r2SCAN predicts that Hf2CuAg [P4mm] (remark: metallic, and in good metals electrons carry most of the heat) has an electron thermal conductivity k_e at 300 K (WF law) of 40 W/m·K, a B/G of 2.36, a longitudinal sound velocity v_L of 4.10 km/s, a shear wave velocity of 2.13 km/s, an average sound velocity of 2.39 km/s, a Debye characteristic temperature of 271 K and a minimum lattice thermal conductivity κ_min of 0.68 W/m·K.
r2SCAN gives β-tin (remark: metallic, and in good metals electrons carry most of the heat) an electron thermal conductivity k_e at 300 K (WF law) of 69 W/m·K, a B/G of 2.13, a longitudinal sound velocity v_L of 3.51 km/s, a shear wave velocity of 1.89 km/s, an average sound velocity of 2.11 km/s, a Debye characteristic temperature of 208 K and a minimum lattice thermal conductivity κ_min of 0.44 W/m·K. As measured, it has a longitudinal speed of sound of 3390 m/s (polycrystal), a transverse speed of sound of 1670 m/s, or 1.67 km/s (298 K, rolled) and a Debye temperature of 195 K (white, calorimetric, low-temperature limit).
r2SCAN predicts that PdSn2 [Fm-3m] (remark: metallic, and in good metals electrons carry most of the heat) has an electron thermal conductivity k_e at 300 K (WF law) of 61 W/m·K, a B/G of 3.70, a longitudinal sound velocity v_L of 3.83 km/s, a shear wave velocity of 1.71 km/s, an average sound velocity of 1.93 km/s, a Debye characteristic temperature of 203 K and a minimum lattice thermal conductivity κ_min of 0.50 W/m·K. Experimentally, PdSn2 (tetragonal, I41/acd) has a Debye temperature of 172.2 K (calorimetric, low-temperature heat capacity).
r2SCAN gives SrHfP2 [R-3m, No. 166] (remark: metallic, and in good metals electrons carry most of the heat) an electronic thermal conductivity at 300 K from the Wiedemann–Franz law (PBEsol) of 23 W/m·K, a B/G of 1.45, a longitudinal sound velocity v_L of 5.16 km/s, a shear wave velocity of 3.09 km/s, an average sound velocity of 3.42 km/s, a Debye characteristic temperature of 360 K and a minimum lattice thermal conductivity κ_min of 0.79 W/m·K.
r2SCAN gives ordered TiGe0.25Si1.75 [I2_12_12_1, No. 24] (remark: metallic, and in good metals electrons carry most of the heat) an electron thermal conductivity k_e at 300 K (WF law) of 52 W/m·K, a B/G of 1.23, a longitudinal sound velocity v_L of 8.22 km/s, a shear wave velocity of 5.13 km/s, an average sound velocity of 5.65 km/s, a Debye characteristic temperature of 695 K and a minimum lattice thermal conductivity κ_min of 1.8 W/m·K.
r2SCAN predicts that Ca2AuAl7 [P4mm] (remark: metallic, and in good metals electrons carry most of the heat) has an electron thermal conductivity k_e at 300 K (WF law) of 49 W/m·K, a B/G of 1.59, a longitudinal sound velocity v_L of 5.87 km/s, a shear wave velocity of 3.43 km/s, an average sound velocity of 3.81 km/s, a Debye characteristic temperature of 414 K and a minimum lattice thermal conductivity κ_min of 0.95 W/m·K.
r2SCAN predicts that CrRh2Te4 [C2/m, No. 12] (remark: metallic, and in good metals electrons carry most of the heat) has an electronic thermal conductivity at 300 K from the Wiedemann–Franz law (PBEsol) of 8.6 W/m·K, a B/G of 1.81, a longitudinal sound velocity v_L of 3.78 km/s, a shear wave velocity of 2.13 km/s, an average sound velocity of 2.37 km/s, a Debye characteristic temperature of 247 K and a minimum lattice thermal conductivity κ_min of 0.55 W/m·K.
r2SCAN gives LiAg2Al [Fm-3m, No. 225] (remark: metallic, and in good metals electrons carry most of the heat) an electron thermal conductivity k_e at 300 K (WF law) of 150 W/m·K, a B/G of 2.24, a longitudinal sound velocity v_L of 4.43 km/s, a shear wave velocity of 2.35 km/s, an average sound velocity of 2.62 km/s, a Debye characteristic temperature of 313 K and a minimum lattice thermal conductivity κ_min of 0.82 W/m·K.
r2SCAN predicts that LaAu2Al3 [C2/m, No. 12] (remark: metallic, and in good metals electrons carry most of the heat) has an electron thermal conductivity k_e at 300 K (WF law) of 25 W/m·K, a B/G of 2.06, a longitudinal sound velocity v_L of 4.48 km/s, a shear wave velocity of 2.43 km/s, an average sound velocity of 2.71 km/s, a Debye characteristic temperature of 298 K and a minimum lattice thermal conductivity κ_min of 0.71 W/m·K.
r2SCAN gives Sc4NSe3 [Cmmm, No. 65] (remark: metallic, and in good metals electrons carry most of the heat) an electron thermal conductivity k_e at 300 K (WF law) of 11 W/m·K, a B/G of 1.53, a longitudinal sound velocity v_L of 6.22 km/s, a shear wave velocity of 3.68 km/s, an average sound velocity of 4.08 km/s, a Debye characteristic temperature of 462 K and a minimum lattice thermal conductivity κ_min of 1.1 W/m·K.
r2SCAN predicts that Zr2PtSi2 [Immm, No. 71] (remark: metallic, and in good metals electrons carry most of the heat) has an electron thermal conductivity k_e at 300 K (WF law) of 35 W/m·K, a B/G of 1.68, a longitudinal sound velocity v_L of 6.07 km/s, a shear wave velocity of 3.49 km/s, an average sound velocity of 3.88 km/s, a Debye characteristic temperature of 450 K and a minimum lattice thermal conductivity κ_min of 1.1 W/m·K.
r2SCAN gives V3B2 [P4/mbm, No. 127] (T = 300 K) (remark: metallic, and in good metals electrons carry most of the heat; the lattice part leaves out scattering by electrons, so may be too high) an electron thermal conductivity k_e at 300 K (WF law) of 75 W/m·K, a lattice thermal conductivity along the a axis of 120 W/m·K, a b-axis lattice thermal conductivity of 120 W/m·K and a lattice thermal conductivity along the c axis of 130 W/m·K.
r2SCAN predicts that Ca2AgAl7 [P4mm, No. 99] (remark: metallic, and in good metals electrons carry most of the heat) has an electron thermal conductivity k_e at 300 K (WF law) of 51 W/m·K, a B/G of 1.53, a longitudinal sound velocity v_L of 6.40 km/s, a shear wave velocity of 3.79 km/s, an average sound velocity of 4.20 km/s, a Debye characteristic temperature of 456 K and a minimum lattice thermal conductivity κ_min of 1.0 W/m·K.
r2SCAN predicts that Nb5Al2C3 [R-3m, No. 166] (remark: metallic, and in good metals electrons carry most of the heat) has an electron thermal conductivity k_e at 300 K (WF law) of 25 W/m·K, a B/G of 1.49, a longitudinal sound velocity v_L of 7.57 km/s, a shear wave velocity of 4.51 km/s, an average sound velocity of 4.99 km/s, a Debye characteristic temperature of 618 K and a minimum lattice thermal conductivity κ_min of 1.6 W/m·K.
r2SCAN gives CaCu4Au [F-43m, No. 216] (remark: metallic, and in good metals electrons carry most of the heat) an electron thermal conductivity k_e at 300 K (WF law) of 59 W/m·K, a B/G of 3.10, a longitudinal sound velocity v_L of 4.12 km/s, a shear wave velocity of 1.96 km/s, an average sound velocity of 2.20 km/s, a Debye characteristic temperature of 267 K and a minimum lattice thermal conductivity κ_min of 0.74 W/m·K.
r2SCAN gives palladium silicide [P4/nmm, No. 129] (remark: metallic, and in good metals electrons carry most of the heat) an electron thermal conductivity k_e at 300 K (WF law) of 37 W/m·K, a B/G of 3.02, a longitudinal sound velocity v_L of 5.29 km/s, a shear wave velocity of 2.53 km/s, an average sound velocity of 2.85 km/s, a Debye characteristic temperature of 347 K and a minimum lattice thermal conductivity κ_min of 0.96 W/m·K. As measured, Pd2Si (P-62m) has a Debye temperature of 337 K (calorimetric, low-temperature specific heat).
r2SCAN gives V6WGe [Pm-3, No. 200] (remark: metallic, and in good metals electrons carry most of the heat) an electron thermal conductivity k_e at 300 K (WF law) of 7.8 W/m·K, a B/G of 2.40, a longitudinal sound velocity v_L of 6.11 km/s, a shear wave velocity of 3.16 km/s, an average sound velocity of 3.54 km/s, a Debye characteristic temperature of 440 K and a minimum lattice thermal conductivity κ_min of 1.2 W/m·K.
r2SCAN gives NiRuZnGa [F-43m, No. 216] (remark: metallic, and in good metals electrons carry most of the heat) an electron thermal conductivity k_e at 300 K (WF law) of 140 W/m·K, a B/G of 2.34, a longitudinal sound velocity v_L of 5.65 km/s, a shear wave velocity of 2.95 km/s, an average sound velocity of 3.30 km/s, a Debye characteristic temperature of 422 K and a minimum lattice thermal conductivity κ_min of 1.2 W/m·K.
r2SCAN+rVV10 predicts that BaSrCuZn [R3m, No. 160] (remark: metallic, and in good metals electrons carry most of the heat) has a Wiedemann–Franz estimate of the electron thermal conductivity in r2SCAN at 300 K of 20 W/m·K, a B/G of 2.75, a longitudinal sound velocity v_L of 2.61 km/s, a shear wave velocity of 1.29 km/s, an average sound velocity of 1.45 km/s, a Debye characteristic temperature of 133 K and a minimum lattice thermal conductivity κ_min of 0.27 W/m·K.
r2SCAN gives Ti4MoIr3 [I4/mmm, No. 139] (remark: metallic, and in good metals electrons carry most of the heat) an electron thermal conductivity k_e at 300 K (WF law) of 22 W/m·K, a B/G of 2.71, a longitudinal sound velocity v_L of 5.35 km/s, a shear wave velocity of 2.66 km/s, an average sound velocity of 2.99 km/s, a Debye characteristic temperature of 361 K and a minimum lattice thermal conductivity κ_min of 0.98 W/m·K.
r2SCAN predicts that Rh3Zn2Sn [P-3m1, No. 164] (remark: metallic, and in good metals electrons carry most of the heat) has an electron thermal conductivity k_e at 300 K (WF law) of 160 W/m·K, a B/G of 2.34, a longitudinal sound velocity v_L of 5.29 km/s, a shear wave velocity of 2.76 km/s, an average sound velocity of 3.09 km/s, a Debye characteristic temperature of 378 K and a minimum lattice thermal conductivity κ_min of 1.0 W/m·K.
r2SCAN gives Ca2PdZn3 [R-3m] (remark: metallic, and in good metals electrons carry most of the heat) an electron thermal conductivity k_e at 300 K (WF law) of 45 W/m·K, a B/G of 2.22, a longitudinal sound velocity v_L of 4.38 km/s, a shear wave velocity of 2.32 km/s, an average sound velocity of 2.59 km/s, a Debye characteristic temperature of 289 K and a minimum lattice thermal conductivity κ_min of 0.70 W/m·K.
r2SCAN gives Ir2P [Fm-3m] (remark: metallic, and in good metals electrons carry most of the heat) an electron thermal conductivity k_e at 300 K (WF law) of 190 W/m·K, a B/G of 2.94, a longitudinal sound velocity v_L of 5.22 km/s, a shear wave velocity of 2.53 km/s, an average sound velocity of 2.84 km/s, a Debye characteristic temperature of 349 K and a minimum lattice thermal conductivity κ_min of 0.97 W/m·K.
r2SCAN gives Ti3SiC2 [P63/mmc] (at 300 K) (remark: metallic, and in good metals electrons carry most of the heat; the lattice part leaves out scattering by electrons, so may be too high) an electron thermal conductivity k_e at 300 K (WF law) of 39 W/m·K, a phonon thermal conductivity (κ_ph) of 19 W/m·K, a k_L (no isotope scattering) of 20 W/m·K, a phonon thermal conductivity for a grain size of 100 nm of 10 W/m·K, a lattice thermal diffusivity (D_lat) of 7.6 mm²/s, an isochoric volumetric heat capacity of 2.55 MJ/(m³ K) and a specific-heat-weighted anharmonic phonon linewidth in percent of frequency of 1.3. Experiment gives it a thermal conductivity of 34 W/(m K) (298 K).
r2SCAN gives SmPd2Ge2 [I4/mmm, No. 139] (remark: metallic, and in good metals electrons carry most of the heat) an electron thermal conductivity k_e at 300 K (WF law) of 36 W/m·K, a B/G of 2.79, a longitudinal sound velocity v_L of 4.45 km/s, a shear wave velocity of 2.19 km/s, an average sound velocity of 2.46 km/s, a Debye characteristic temperature of 277 K and a minimum lattice thermal conductivity κ_min of 0.70 W/m·K.
r2SCAN predicts that LaZnAsN [R3m, No. 160] (remark: metallic, and in good metals electrons carry most of the heat) has an electron thermal conductivity k_e at 300 K (WF law) of 10 W/m·K, a B/G of 3.51, a longitudinal sound velocity v_L of 4.26 km/s, a shear wave velocity of 1.94 km/s, an average sound velocity of 2.18 km/s, a Debye characteristic temperature of 236 K and a minimum lattice thermal conductivity κ_min of 0.60 W/m·K.
r2SCAN gives SrAgSi [I-4m2, No. 119] (remark: metallic, and in good metals electrons carry most of the heat) an electron thermal conductivity k_e at 300 K (WF law) of 5.1 W/m·K, a B/G of 2.73, a longitudinal sound velocity v_L of 4.03 km/s, a shear wave velocity of 2.00 km/s, an average sound velocity of 2.25 km/s, a Debye characteristic temperature of 228 K and a minimum lattice thermal conductivity κ_min of 0.52 W/m·K.
r2SCAN gives CuAl2-type Ta2Ni (remark: metallic, and in good metals electrons carry most of the heat) an electron thermal conductivity k_e at 300 K (WF law) of 18 W/m·K, a B/G of 2.36, a longitudinal sound velocity v_L of 4.91 km/s, a shear wave velocity of 2.55 km/s, an average sound velocity of 2.86 km/s, a Debye characteristic temperature of 342 K and a minimum lattice thermal conductivity κ_min of 0.90 W/m·K.
r2SCAN predicts that Hf5TaC6 [C2/m] (remark: metallic, and in good metals electrons carry most of the heat) has an electron thermal conductivity k_e at 300 K (WF law) of 52 W/m·K, a B/G of 1.25, a longitudinal sound velocity v_L of 6.47 km/s, a shear wave velocity of 4.03 km/s, an average sound velocity of 4.44 km/s, a Debye characteristic temperature of 574 K and a minimum lattice thermal conductivity κ_min of 1.5 W/m·K.
r2SCAN predicts that Ta2PtAl3 [P6_3/mmc, No. 194] (remark: metallic, and in good metals electrons carry most of the heat) has an electron thermal conductivity k_e at 300 K (WF law) of 36 W/m·K, a B/G of 1.60, a longitudinal sound velocity v_L of 5.55 km/s, a shear wave velocity of 3.24 km/s, an average sound velocity of 3.59 km/s, a Debye characteristic temperature of 430 K and a minimum lattice thermal conductivity κ_min of 1.1 W/m·K.
r2SCAN gives Sr2Rh2Zn [Immm, No. 71] (remark: metallic, and in good metals electrons carry most of the heat) an electron thermal conductivity k_e at 300 K (WF law) of 38 W/m·K, a B/G of 2.55, a longitudinal sound velocity v_L of 3.93 km/s, a shear wave velocity of 1.99 km/s, an average sound velocity of 2.24 km/s, a Debye characteristic temperature of 236 K and a minimum lattice thermal conductivity κ_min of 0.55 W/m·K.
r2SCAN predicts that W2MoAl [Ama2, No. 40] (remark: metallic, and in good metals electrons carry most of the heat) has an electron thermal conductivity k_e at 300 K (WF law) of 30 W/m·K, a B/G of 1.76, a longitudinal sound velocity v_L of 5.82 km/s, a shear wave velocity of 3.31 km/s, an average sound velocity of 3.68 km/s, a Debye characteristic temperature of 441 K and a minimum lattice thermal conductivity κ_min of 1.1 W/m·K.